{"formula": "rock-salt BaSe", "sg": "Fm-3m", "experiment": "static permittivity = 10.7", "xc": "r2SCAN", "static relative permittivity": 12.3}
{"formula": "CsClF", "sg": "I4/mmm", "xc": "r²SCAN, of the electrons alone, at long wavelengths", "n": 1.622, "optical birefringence": 0.401}
{"formula": "Sm3Co2In4", "sg": "P-6", "xc": "r2SCAN", "ρ [g cm⁻³]": 8.35, "ΔE vs. competing phases [meV/atom]": 83, "total density of states (TDOS) at EF [per eV per atom]": 0.28}
{"formula": "rutile-type RuO2", "case": "at p = 3 GPa", "xc": "WC", "density of states within about 0.2 eV of the Fermi energy [states/eV per atom]": 0.547}
{"formula": "La5Mg", "sg": "R32", "xc": "r2SCAN", "ρ [g cm⁻³]": 5.72, "cohesive energy (E_coh) [eV atom⁻¹]": 3.60}
{"formula": "KZnAs", "sg": "P63/mmc", "case": "[0001] axis strained by +1.5%, remaining dimensions unchanged", "xc": "PBEsol", "nearest-neighbor distance averaged over all atoms [angstrom]": 2.795, "smallest first-neighbour distance of arsenic [angstrom]": 2.423, "maximum distance from As to its first-shell neighbors [angstrom]": 2.423}
{"formula": "Nb3Te4", "sg": "P63/m", "xc": "r2SCAN", "ρ [g cm⁻³]": 7.07, "ΔE vs. competing phases [meV/atom]": -42, "cohesive energy (E_coh) [eV atom⁻¹]": 4.61, "total density of states (TDOS) at EF [per eV per atom]": 0.48}
{"formula": "Ta3Sb", "sg": "Pm-3n", "experiment": "volume = 18.24 Å³/atom (diffraction)", "xc": "PBE", "volume per atom [Å³/atom]": 18.6}
{"formula": "CuAl", "sg": "P4/mmm", "experiment": "CuAl (C2/m): volume = 14.03 Å³/atom (diffraction)", "xc": "PBEsol", "volume per atom [Å³/atom]": 13.0}
{"formula": "CsBa2GdSe4", "sg": "Cmcm", "xc": "r²SCAN+rVV10", "ρ [g cm⁻³]": 5.09, "ΔE vs. competing phases [meV/atom]": 136, "cohesive energy (E_coh) [eV atom⁻¹]": 4.61}
{"formula": "NbO2F", "sg": "P3m1", "xc": "r²SCAN, harmonic", "softest optical mode frequency at the Γ point (r2SCAN, negative for an unstable mode) [cm-1]": 43, "maximum Γ-point phonon frequency ω_max (r²SCAN, no non-analytic term correction) [cm-1]": 881, "lowest r2SCAN phonon frequency at zone-boundary points q = G/2 (negative if imaginary) [cm-1]": 5, "frequency of the most unstable phonon mode from r2SCAN (negative, or 0 if all modes are stable) [cm-1]": 0, "maximum phonon frequency (r2SCAN) [cm-1]": 986, "mean phonon wavenumber at the r²SCAN level [cm-1]": 342}
{"formula": "BaAg2Ge2", "sg": "I4/mmm", "xc": "r²SCAN, for the best-conducting or the mean polarisation", "remark": "above a zero of ε1 at 3.38 eV that is too damped to count", "lowest plasmon excitation energy (polarization-averaged or polarized along the best-conducting direction) [eV]": 11.38}